Computed values

K3CeCl6 (R-3); r2SCAN+U; saturation magnetisation μ_0M_s 0.033 T
CoPt5 (Cmmm); DFT-LDA; computed VBM–CBM gap 0.00 eV
wurtzite GaN (P63mc), Al on Ga's site next to interstitial Ga; HSE06 hybrid DFT (remark: Al_Ga–Ga_i(+3) has rearranged away from the named sites); pairing energy ((Al_Ga-Ga_i)^{3+} formed from Al_Ga^{0} + Ga_i^{3+}, positive means attraction) 0.54 eV
cubic Laves phase CaAl2; rev-vdW-DF2; G_iso 41.9 GPa; effective isotropic Young modulus Y 102 GPa; ν_iso 0.211; C11 116 GPa; C12 29.8 GPa; C13 29.8 GPa; vs expt.: Young's modulus 85.5 GPa (nanoindentation), C11 97 GPa
MnNb4Te8 (P63/mmc); r2SCAN+rVV10; density of electronic states at ε_F 0.28 per eV per atom
BTe (R-3m), absolute temperature 600 K; r2SCAN+rVV10; median group velocity of heat-carrying phonons along the direction of lowest thermal conductivity 1.4 km s⁻¹; median phonon lifetime (heat-carrying modes, minimum-κ direction) 95 ps
NaLaSiO4 (Pnma); r2SCAN shifted to the HSE06 gap; direct optical absorption onset E_onset at 1 μm⁻¹ 6.41 eV; computed offset of the absorption onset above the band gap 0.35 eV; direct optical absorption onset E_onset at 10 μm⁻¹ 6.72 eV; α at 589 nm (direct transitions only) 0.00 per μm; ideal PCE at 0.5 μm absorber thickness (direct transitions only) 0.0 %
Ti3O (P-31c); r2SCAN meta-GGA; 450 nm reflectance 54 %; 550 nm reflectance 54 %; 633 nm reflectance 56 %; 650 nm reflectance 57 %
Zn2OSe (I-42d); HSE12; computed VBM–CBM gap 2.14 eV
NiZr4N5 (I4/m); HSE06 hybrid DFT; DOS near E_F (about ±0.2 eV) 0.194 states/eV per atom; near-E_F spin polarization -3.34 %; highest spin moment of any atom 1.673 Bohr magnetons
film of rhombohedral LaSb5O12(10-14) on orthorhombic GeS(001); r2SCAN+rVV10; shortest film–substrate distance 1.78 Å
Ca4N2ClI (R-3m), +2.4% biaxial strain in the (11-20) plane; HSE06 hybrid DFT; computed lowest direct band-gap energy E_dir 3.168 eV; elastic strain energy 8.826 meV per atom; ⟨σ_∥⟩ (tension positive) 2.699 GPa
AcBeGeH (P3m1); r2SCAN meta-GGA; principal component of the electric field gradient at the germanium site -3.15 ×10²¹ V/m²; quadrupole asymmetry parameter for germanium 0.00; Ge quadrupolar coupling constant C_Q (absolute value) 14.9 MHz; max. NQR freq. (Ge) 2.48 MHz; principal component of the electric field gradient at the hydrogen site 0.46 ×10²¹ V/m²; quadrupole asymmetry parameter for hydrogen 0.00
potassium hexafluorotechnetate(IV) (P-3m1), in the Ag2TcF6 lattice; r2SCAN meta-GGA; average nearest-neighbor distance ⟨d_NN⟩ 2.076 Å; ⟨d⟩ from the K site to its 12 NNs 2.730 Å
C18H24I2 (P-1); r2SCAN+rVV10; cell volume per atom 8.5 Å^3/atom; vs expt.: volume 8.71 Å³/atom (100 K, diffraction)
KTb(C2O4)(SO4)·H2O (P2_1/c); r2SCAN+rVV10; effective mass of electrons along the crystallographic b axis 1.7 m_e; effective mass of conduction electrons along a direction inclined 8° to the reciprocal lattice vector a* 10 m_e; electron effective mass at 8° from the c axis 12 m_e
chalcopyrite CuBSe2, (100) in-plane biaxial strain of +1%; r2SCAN meta-GGA; median optical excitation energy 4.987 eV; elastic strain energy 1.526 meV per atom; ⟨σ_∥⟩ (tension positive) 1.478 GPa
LiMgVO4 (Cmcm); r2SCAN meta-GGA; bulk modulus 104 GPa
Zr4MoIn3 (P4/mmm); r2SCAN meta-GGA; mean interband ε″ (800–2500 nm) 35
SrMgVF6 (P-31c); r2SCAN+U shifted to the HSE06 gap; direct optical absorption onset E_onset at 1 μm⁻¹ 6.34 eV; computed offset of the absorption onset above the band gap 2.77 eV; direct optical absorption onset E_onset at 10 μm⁻¹ 9.47 eV; α at 589 nm (direct transitions only) 0.00 per μm; ideal PCE at 0.5 μm absorber thickness (direct transitions only) 0.0 %
Mg2Ag3Zn4 (C2/m); r2SCAN meta-GGA; abs. cross section per particle volume (small sphere in water, 400–700 nm) 11 μm²/μm³; abs. cross section per particle volume (small sphere in water, 700–1350 nm) 2.5 μm²/μm³
Ba2Sr3Al9 (R-3m); r2SCAN meta-GGA (remark: metallic, and in good metals electrons carry most of the heat); B/G ratio 1.34; P-wave velocity V_P 4.91 km s⁻¹; transverse sound velocity 3.00 km s⁻¹; mean acoustic wave velocity 3.31 km s⁻¹; Debye temperature (Θ_D) 331 K; lower limit of lattice thermal conductivity 0.68 W m-1 K-1
Ca3ZnO (Pm-3m); AM05; DOS near E_F (about ±0.2 eV) 0.651 states/eV per atom
Mn2VSe4 (C2/m), absolute temperature 600 K; r2SCAN meta-GGA; third- to second-order force ratio F_3/F_2 in percent at classical thermal displacements 30; percent 4-phonon contribution to τ⁻¹ of heat-carrying phonons 14; percentage of κ_lat carried by phonon coherences 19
ZnAl2Te2Se2 (C2); r2SCAN+rVV10 shifted to the HSE06 gap; computed offset of the absorption onset above the band gap 0.41 eV; direct optical absorption onset E_onset at 10 μm⁻¹ 3.51 eV; α at 589 nm (direct transitions only) 0.00 per μm; ideal PCE at 0.5 μm absorber thickness (direct transitions only) 7.9 %
Pu5Si3 (I4/mcm); r2SCAN meta-GGA; cell volume per atom 23.3 Å^3/atom; vs expt.: volume 22.16 Å³/atom (diffraction)
BOYS (R-3); r2SCAN meta-GGA; m*_DOS (electrons) 0.57 m_e; effective density of states in the conduction band at 300 K 1.1e+19 cm⁻³; ΔE to next CB 0.47 eV; hole effective mass m_h* 8.9 m_e; valence-band density-of-states effective mass 16 m_e; effective density of states in the valence band at 300 K 1.6e+21 cm⁻³
YHf3Al8 (R3m); r2SCAN meta-GGA; N(E_F) with SOC 0.35 per eV per atom; SOC-corrected cohesive energy 4.74 eV per atom
NaPr3Ge4O13 (P-1); r2SCAN meta-GGA; m*_DOS (electrons) 0.45 m_e; effective density of states in the conduction band at 300 K 7.5e+18 cm⁻³; ΔE to next CB 1.02 eV; hole effective mass m_h* 24 m_e; valence-band density-of-states effective mass 13 m_e; effective density of states in the valence band at 300 K 1.2e+21 cm⁻³
FeNi5As (P4/mmm); DFT (PBEsol) (remark: without LO-TO splitting); highest-frequency Γ mode without LO–TO splitting 304 cm⁻¹
Rb2TbHoTe4 (P2/m); r2SCAN+rVV10 shifted to the HSE06 gap (remark: 4f levels left out); computed offset of the absorption onset above the band gap 0.92 eV; direct optical absorption onset E_onset at 10 μm⁻¹ 2.92 eV; α at 589 nm (direct transitions only) 0.0090 per μm; ideal PCE at 0.5 μm absorber thickness (direct transitions only) 4.5 %
ZnAl2SeS3 (P1), holes in the valence band; HSE06 + spin-orbit coupling; max. power factor/τ (T = 300 K) 20 ×10¹⁰ W/(m K² s); max. power factor/τ (T = 600 K) 37 ×10¹⁰ W/(m K² s); max. power factor/τ (T = 900 K) 44 ×10¹⁰ W/(m K² s)